Simulation summary

Measurements on LiO (P63/mmc) find an optical gap of 3.0 eV (powder, 295 K, UV/Vis diffuse reflectance). DFT-HSE06 gives dilithium peroxide (space group P-6m2) a calculated bandgap energy of 4.17 eV.